Computed values

1. trigonal Ba2CaS3 [P-3m1]: r2SCAN+rVV10 bulk modulus 51 GPa
2. CaInBr3 [R3m]: PET-OMAD-S (machine-learned potential) bulk modulus 17 GPa
3. RaNaSF [P4/nmm]: PET-MAD-S 1.6 (machine-learned potential) bulk modulus 42 GPa
4. trigonal Pt3Te4 [P-3m1]: r2SCAN+rVV10 bulk modulus 55 GPa
5. tetragonal CdPbAsP [P-4], 2/2 SL: PET-MAD-S 1.6 (machine-learned potential) bulk modulus 52 GPa
6. monoclinic SrCa2LaSe4 [P2/m]: r2SCAN+rVV10 bulk modulus 57 GPa
7. cubic LaPt3S4 [Pm-3n]: r²SCAN bulk modulus 126 GPa
8. orthorhombic Ti2MoAlN2 [Imm2]: GGA-PBEsol bulk modulus 200 GPa
9. orthorhombic MnGeO4 [Cmmm]: r2SCAN+U bulk modulus 251 GPa
10. SrAuGa [Imm2]: r²SCAN bulk modulus 53 GPa
11. tetragonal Ba8Ag [I4/mmm]: r²SCAN bulk modulus 9 GPa
12. Cu2Co3O5 [P3m1]: r²SCAN bulk modulus 185 GPa
13. orthorhombic VZr2CN2 [Imm2]: GGA-PBEsol bulk modulus 259 GPa
14. trigonal AgCoCrF6 [P-31c]: r2SCAN+U bulk modulus 57 GPa
15. Pd2Zn3 [R-3m]: r²SCAN bulk modulus 138 GPa
16. monoclinic V2Cu [P21/m]: r²SCAN bulk modulus 161 GPa
17. tetragonal CaMgBi [I4/mmm]: r2SCAN+rVV10 bulk modulus 43 GPa
18. iron(III) phosphate-II: r2SCAN+U bulk modulus 111 GPa [experiment: bulk modulus 104 GPa (high-pressure neutron powder diffraction)]
19. orthorhombic Sr2MgBiSb [Cmc21]: r2SCAN+rVV10 bulk modulus 34 GPa
20. cubic YbPdCu4 [F-43m]: r²SCAN bulk modulus 125 GPa
21. vanadomalayaite (CaVSiO5): r2SCAN+U bulk modulus 141 GPa
22. orthorhombic YScPt2Ga4 [Amm2]: r²SCAN bulk modulus 123 GPa
23. tetragonal ScZr3Sb2 [I4mm]: r²SCAN bulk modulus 98 GPa
24. orthorhombic Cs3CrF7 [Pbam]: r2SCAN+U bulk modulus 26 GPa
25. fcc metallic rhodium: r²SCAN bulk modulus 282 GPa [experiment: bulk modulus 271 GPa (fcc)]
26. tetragonal YZr4N4 [I4/m]: r²SCAN bulk modulus 199 GPa
27. triclinic FeMo2O8(O2) [P-1]: r2SCAN+rVV10 bulk modulus 30 GPa
28. CuMn2WO6 [P1]: r2SCAN+U bulk modulus 131 GPa
29. monoclinic PdIrSe4 [P2/m]: r2SCAN+rVV10 bulk modulus 71 GPa
30. TlFeBr4 [Pnna]: r2SCAN+U+rVV10 bulk modulus 15 GPa
31. monoclinic Ca2Ru3O8 [C2/m]: GGA-PBEsol bulk modulus 147 GPa
32. orthorhombic CaCuGa4 [Cmcm]: r²SCAN bulk modulus 69 GPa